compound & space group & system & functional & remark & calculated VBM–CBM gap [eV] & expt. \\
\hline
triclinic Ca3Fe2Re2O12 & P1, No. 1 & - & HSE06 & - & 0.00 & - \\
trigonal Mn2Co3Ge & P-3m1, No. 164 & (10-10) slab, 3.5 Å film & PBEsol & - & 0.00 & - \\
Cr2RhIr & Pmm2 & - & r2SCAN & - & 0.00 & - \\
tetragonal ordered PbS0.5Se0.25Te0.25 & I-42m, No. 121 & - & HSE06 & - & 0.77 & - \\
hexagonal Ti2FeGa3 & P63/mmc, No. 194 & - & r2SCAN & - & 0.00 & - \\
hexagonal BaAuSb & P-6m2, No. 187 & - & HSE06 & - & 0.00 & - \\
tetragonal BaCuRuO5 & P42/mmc, No. 131 & - & HSE06 & - & 2.26 & - \\
hexagonal Ba2Ga3Si & P-6m2, No. 187 & - & HISS+SOC & - & 0.00 & - \\
orthorhombic Pb2CdSnTe4 & Cccm, No. 66 & - & HSEsol & - & 0.00 & - \\
orthorhombic CdSe2 & Pbca, No. 61 & - & HSEsol & - & 1.24 & - \\
tetragonal zirconium(IV) oxide & - & +0.75% shear strain between [001] and [110] & MS1 & - & 4.59 & unstrained ZrO2 (tetragonal, P42/nmc): band gap 5.8 eV \\
rhombohedral Ge3C & R3m, No. 160 & -1.5% uniaxial strain along [11-20] & r2SCAN & - & 0.00 & - \\
VO & Pmmn & - & GW (G0W0 from r2SCAN) & - & 2.34 & - \\
orthorhombic SrYAuSe3 & Pnma, No. 62 & - & r2SCAN+rVV10 & - & 1.55 & - \\
K2NaCuF6 & Fm-3m & - & r2SCAN & - & 2.12 & - \\
rhombohedral BiAsTeSe2 & R3m, No. 160 & - & HSE06 & - & 0.69 & - \\
monoclinic Na2YScTe4 & P2/m, No. 10 & - & HSE06 & - & 1.59 & - \\
SnSi2C & R3m & - & HSE06 & - & 0.35 & - \\
rhombohedral BaCu2Al & R-3m, No. 166 & +0.75% uniaxial strain along [0001] & HSE06 & - & 0.00 & - \\
monoclinic Tl2TbScTe4 & P2/m, No. 10 & - & HSE06 & 4f levels left out & 0.62 & - \\
PdNiSn4 & P21/c & (010) surface, 7.0 Å film & r2SCAN & - & 0.00 & - \\
monoclinic ordered K0.5Na0.5GaTe2 & C2/c, No. 15 & - & r2SCAN+rVV10 & - & 1.46 & - \\
monoclinic AgTiVO5 & P21/m, No. 11 & no spin & r2SCAN & - & 1.51 & - \\
Ruddlesden-Popper Ba2ZrO4 & I4/mmm, No. 139 & +3% uniaxial strain along [001] & LAK & - & 3.86 & - \\
tetragonal ZrTiSb & P4/nmm, No. 129 & - & HSE06 & - & 0.00 & - \\
CuAu-ordered copper indium disulfide & P-4m2, No. 115 & +1% biaxial strain in the (001) plane, other dimensions held & HSE06 & - & 1.14 & unstrained CuInS2 (tetragonal, I-42d): band gap 1.5 eV (direct) \\
rhombohedral LiTaO2 & R3m, No. 160 & - & r2SCAN & - & 2.13 & - \\
Ba2SbZnN & P4/mmm & - & HISS & - & 0.00 & - \\
rhombohedral ScHfNb2C4 & R3m, No. 160 & - & r2SCAN & - & 0.00 & - \\
monoclinic K3Tl2CaO6 & C2/m, No. 12 & - & HSE06 & - & 0.57 & - \\
LaScPd2Ge2 & P-3m1 & - & r2SCAN & - & 0.00 & - \\
tetragonal ZnSnP2 (zinc tin diphosphide) & P-4m2, No. 115 & -1% biaxial strain in the (001) plane & vdW-DF3-opt1 & - & 0.46 & unstrained ZnSnP2 (I-42d): band gap 1.67 eV (295 K, band-to-band photoluminescence) \\